DFT (r2SCAN) predicts that LiV3Au2H4 in P4/mmm has a highest vibration at Γ, without the longitudinal shift of 1368 cm⁻¹, a lowest optical vibration of 59 cm⁻¹ and a frequency of H in step with its own copies of 1213 cm⁻¹.
DFT (r2SCAN) predicts that tetragonal CsRh2As2 in I4/mmm has a highest vibration at Γ, without the longitudinal shift of 264 cm⁻¹, a lowest optical vibration of 61 cm⁻¹ and a frequency of Cs in step with its own copies of 58 cm⁻¹.
r2SCAN+rVV10 predicts that vacancy-ordered double perovskite Cs2TeCl6 has a highest vibration at Γ, without the longitudinal shift of 284 cm⁻¹, a strongest Raman line between 120 and 400 cm⁻¹ of 140 cm⁻¹, a scattering efficiency of the strongest Raman line between 120 and 400 cm⁻¹ of 1180.3 10⁻⁹ per cm and steradian, a scattering efficiency of all the Raman lines between 120 and 400 cm⁻¹, longitudinal ones aside of 1979.1 10⁻⁹ per cm and steradian and a share of the strongest Raman line between 120 and 400 cm⁻¹ in the spectrum's area of 60 %. Measurements on it find a highest zone-centre phonon of 289 cm⁻¹ (single crystal, Raman).
r2SCAN+rVV10 gives SiS2 in P21/c a highest vibration at Γ, without the longitudinal shift of 603 cm⁻¹, a strongest Raman line between 120 and 400 cm⁻¹ of 148 cm⁻¹, a scattering efficiency of the strongest Raman line between 120 and 400 cm⁻¹ of 204.8 10⁻⁹ per cm and steradian, a scattering efficiency of all the Raman lines between 120 and 400 cm⁻¹, longitudinal ones aside of 691.6 10⁻⁹ per cm and steradian and a share of the strongest Raman line between 120 and 400 cm⁻¹ in the spectrum's area of 12 %. As measured, SiS2 (bulk chain structure of edge-sharing tetrahedra, Ibam) has a highest zone-centre phonon of 630 cm⁻¹ (Raman).
DFT (r2SCAN) gives triclinic Rb3(CN)(N3)Br in P1 a highest vibration at Γ, without the longitudinal shift of 2134 cm⁻¹, a strongest Raman line between 120 and 400 cm⁻¹ of 167 cm⁻¹, a scattering efficiency of the strongest Raman line between 120 and 400 cm⁻¹ of 93.4 10⁻⁹ per cm and steradian, a scattering efficiency of all the Raman lines between 120 and 400 cm⁻¹, longitudinal ones aside of 203.3 10⁻⁹ per cm and steradian and a share of the strongest Raman line between 120 and 400 cm⁻¹ in the spectrum's area of 20 %.
DFT (r2SCAN) gives orthorhombic TiMoB4 in Immm a highest vibration at Γ, without the longitudinal shift of 883 cm⁻¹, a lowest optical vibration of 214 cm⁻¹ and a root-mean-square frequency of the vibrations of 549 cm⁻¹.
r2SCAN+rVV10 gives cubic Cs2NaSbF6 in Fm-3m a highest vibration at Γ, without the longitudinal shift of 453 cm⁻¹, a strongest Raman line between 120 and 400 cm⁻¹ of 169 cm⁻¹, a scattering efficiency of the strongest Raman line between 120 and 400 cm⁻¹ of 28.7 10⁻⁹ per cm and steradian, a scattering efficiency of all the Raman lines between 120 and 400 cm⁻¹, longitudinal ones aside of 42.1 10⁻⁹ per cm and steradian and a share of the strongest Raman line between 120 and 400 cm⁻¹ in the spectrum's area of 30 %.
DFT (r2SCAN) gives monoclinic SrHgF4 in C2/c a highest vibration at Γ, without the longitudinal shift of 389 cm⁻¹, a strongest Raman line between 120 and 400 cm⁻¹ of 123 cm⁻¹, a scattering efficiency of the strongest Raman line between 120 and 400 cm⁻¹ of 79.3 10⁻⁹ per cm and steradian, a scattering efficiency of all the Raman lines between 120 and 400 cm⁻¹, longitudinal ones aside of 205.5 10⁻⁹ per cm and steradian and a share of the strongest Raman line between 120 and 400 cm⁻¹ in the spectrum's area of 24 %.
r2SCAN+rVV10 predicts that Rb2(N3)I in I4/mmm has a highest vibration at Γ, without the longitudinal shift of 2111 cm⁻¹, a strongest Raman line between 120 and 400 cm⁻¹ of 161 cm⁻¹, a scattering efficiency of the strongest Raman line between 120 and 400 cm⁻¹ of 445.4 10⁻⁹ per cm and steradian, a scattering efficiency of all the Raman lines between 120 and 400 cm⁻¹, longitudinal ones aside of 445.4 10⁻⁹ per cm and steradian and a share of the strongest Raman line between 120 and 400 cm⁻¹ in the spectrum's area of 80 %.
DFT (r2SCAN) gives tetragonal NaBa2CuO3 in P4/mmm a highest vibration at Γ, without the longitudinal shift of 624 cm⁻¹.
DFT (r2SCAN) gives YPd2Al3 in P6/mmm a highest vibration at Γ, without the longitudinal shift of 459 cm⁻¹, a lowest optical vibration of 131 cm⁻¹ and a frequency of Y in step with its own copies of 136 cm⁻¹.
DFT (r2SCAN) predicts that CaCu2P2 in I4/mmm has a highest vibration at Γ, without the longitudinal shift of 373 cm⁻¹ and a lowest optical vibration of -61 cm⁻¹.
DFT (r2SCAN) gives cubic CaB6 in Pm-3m a highest vibration at Γ, without the longitudinal shift of 1283 cm⁻¹, a lowest optical vibration of 133 cm⁻¹ and a root-mean-square frequency of the vibrations of 707 cm⁻¹. Experimentally, it has a highest zone-centre phonon of 1279 cm⁻¹ (powder, Raman at ambient pressure).
DFT (r2SCAN) gives tetragonal Sr2Be5P7 in P-4m2 a highest vibration at Γ, without the longitudinal shift of 580 cm⁻¹, a lowest optical vibration of 41 cm⁻¹ and a frequency of Sr in step with its own copies of 55 cm⁻¹.
DFT (r2SCAN) predicts that hexagonal YNiPt4 in P-6m2 has a highest vibration at Γ, without the longitudinal shift of 249 cm⁻¹, a lowest optical vibration of 14 cm⁻¹ and a frequency of Y in step with its own copies of 81 cm⁻¹.
DFT (r2SCAN) gives tetragonal Li2V8Au3H7 in I4mm a highest vibration at Γ, without the longitudinal shift of 1281 cm⁻¹, a lowest optical vibration of 12 cm⁻¹ and a frequency of H in step with its own copies of 1063 cm⁻¹.
r2SCAN+rVV10 gives orthorhombic IO2F in P212121 a highest vibration at Γ, without the longitudinal shift of 849 cm⁻¹, a frequency of the strongest Raman line of 773 cm⁻¹, a scattering efficiency of the strongest Raman line above 50 cm⁻¹ of 1492.5 10⁻⁹ per cm and steradian, a scattering efficiency of all the Raman lines above 50 cm⁻¹, longitudinal ones aside of 5158.3 10⁻⁹ per cm and steradian and a share of the strongest Raman line in the area of all above 50 cm⁻¹, longitudinal ones aside of 29 %.
DFT (r2SCAN) gives hexagonal ScRh3B2 in P6/mmm a highest vibration at Γ, without the longitudinal shift of 637 cm⁻¹ and a lowest optical vibration of -26 cm⁻¹.
r2SCAN+rVV10 gives rhombohedral ScI3 in R-3 a highest vibration at Γ, without the longitudinal shift of 256 cm⁻¹, a strongest Raman line between 120 and 400 cm⁻¹ of 123 cm⁻¹, a scattering efficiency of the strongest Raman line between 120 and 400 cm⁻¹ of 1187.3 10⁻⁹ per cm and steradian, a scattering efficiency of all the Raman lines between 120 and 400 cm⁻¹, longitudinal ones aside of 1404.6 10⁻⁹ per cm and steradian and a share of the strongest Raman line between 120 and 400 cm⁻¹ in the spectrum's area of 54 %.
DFT (r2SCAN) predicts that cubic NaNiH3 in Pm-3m has a highest vibration at Γ, without the longitudinal shift of 1376 cm⁻¹, a lowest optical vibration of 224 cm⁻¹ and a frequency of H in step with its own copies of 1080 cm⁻¹.
DFT (r2SCAN) gives Li2Th(CN2)3 in P63/mcm a highest vibration at Γ, without the longitudinal shift of 2236 cm⁻¹, a strongest Raman line between 120 and 400 cm⁻¹ of 340 cm⁻¹, a scattering efficiency of the strongest Raman line between 120 and 400 cm⁻¹ of 388.3 10⁻⁹ per cm and steradian, a scattering efficiency of all the Raman lines between 120 and 400 cm⁻¹, longitudinal ones aside of 636.7 10⁻⁹ per cm and steradian and a share of the strongest Raman line between 120 and 400 cm⁻¹ in the spectrum's area of 23 %.
DFT (r2SCAN) gives tetragonal BaTl2In2 in I4/mmm a highest vibration at Γ, without the longitudinal shift of 113 cm⁻¹ and a lowest optical vibration of -29 cm⁻¹.
DFT (r2SCAN) predicts that CaPbF6 in R-3 has a highest vibration at Γ, without the longitudinal shift of 551 cm⁻¹, a strongest Raman line between 120 and 400 cm⁻¹ of 226 cm⁻¹, a scattering efficiency of the strongest Raman line between 120 and 400 cm⁻¹ of 32.3 10⁻⁹ per cm and steradian, a scattering efficiency of all the Raman lines between 120 and 400 cm⁻¹, longitudinal ones aside of 68.7 10⁻⁹ per cm and steradian and a share of the strongest Raman line between 120 and 400 cm⁻¹ in the spectrum's area of 16 %.
DFT (r2SCAN) gives β-SbO2 in C2/c a highest vibration at Γ, without the longitudinal shift of 801 cm⁻¹, a strongest Raman line between 120 and 400 cm⁻¹ of 210 cm⁻¹, a scattering efficiency of the strongest Raman line between 120 and 400 cm⁻¹ of 663.6 10⁻⁹ per cm and steradian, a scattering efficiency of all the Raman lines between 120 and 400 cm⁻¹, longitudinal ones aside of 1174.4 10⁻⁹ per cm and steradian and a share of the strongest Raman line between 120 and 400 cm⁻¹ in the spectrum's area of 45 %.
DFT (r2SCAN) gives cubic Hf6Be22B in Fm-3m a highest vibration at Γ, without the longitudinal shift of 658 cm⁻¹, a lowest optical vibration of 28 cm⁻¹ and a root-mean-square frequency of the vibrations of 439 cm⁻¹.
DFT (r2SCAN) predicts that monoclinic Hg2Si2O5 in C2 has a highest vibration at Γ, without the longitudinal shift of 1124 cm⁻¹, a strongest Raman line between 120 and 400 cm⁻¹ of 200 cm⁻¹, a scattering efficiency of the strongest Raman line between 120 and 400 cm⁻¹ of 274.8 10⁻⁹ per cm and steradian, a scattering efficiency of all the Raman lines between 120 and 400 cm⁻¹, longitudinal ones aside of 321.1 10⁻⁹ per cm and steradian and a share of the strongest Raman line between 120 and 400 cm⁻¹ in the area of all above 50 cm⁻¹, longitudinal ones aside of 21 %.
DFT (r2SCAN) gives Heusler LiNi2Ge in Fm-3m a highest vibration at Γ, without the longitudinal shift of 468 cm⁻¹, a lowest optical vibration of 172 cm⁻¹ and a root-mean-square frequency of the vibrations of 275 cm⁻¹.
DFT (r2SCAN) gives orthorhombic RbIn2Ga2P2 in Immm a highest vibration at Γ, without the longitudinal shift of 358 cm⁻¹, a lowest optical vibration of 32 cm⁻¹ and a frequency of Rb in step with its own copies of 43 cm⁻¹.
DFT (r2SCAN) gives Li2CaSi in Fm-3m a highest vibration at Γ, without the longitudinal shift of 355 cm⁻¹, a lowest optical vibration of 184 cm⁻¹ and a root-mean-square frequency of the vibrations of 265 cm⁻¹.
DFT (r2SCAN) gives pyrite-type PtP2 in Pa-3 a highest vibration at Γ, without the longitudinal shift of 508 cm⁻¹, a lowest optical vibration of 129 cm⁻¹ and a root-mean-square frequency of the vibrations of 327 cm⁻¹.
r2SCAN+rVV10 gives orthorhombic KICl2 in Pnma a highest vibration at Γ, without the longitudinal shift of 274 cm⁻¹, a strongest Raman line between 120 and 400 cm⁻¹ of 268 cm⁻¹, a scattering efficiency of the strongest Raman line between 120 and 400 cm⁻¹ of 3300.4 10⁻⁹ per cm and steradian, a scattering efficiency of all the Raman lines between 120 and 400 cm⁻¹, longitudinal ones aside of 6389.5 10⁻⁹ per cm and steradian and a share of the strongest Raman line between 120 and 400 cm⁻¹ in the spectrum's area of 40 %.
DFT (r2SCAN) gives BaMg3Rh2 in P4/nmm a highest vibration at Γ, without the longitudinal shift of 328 cm⁻¹, a lowest optical vibration of 16 cm⁻¹ and a frequency of Ba in step with its own copies of 39 cm⁻¹.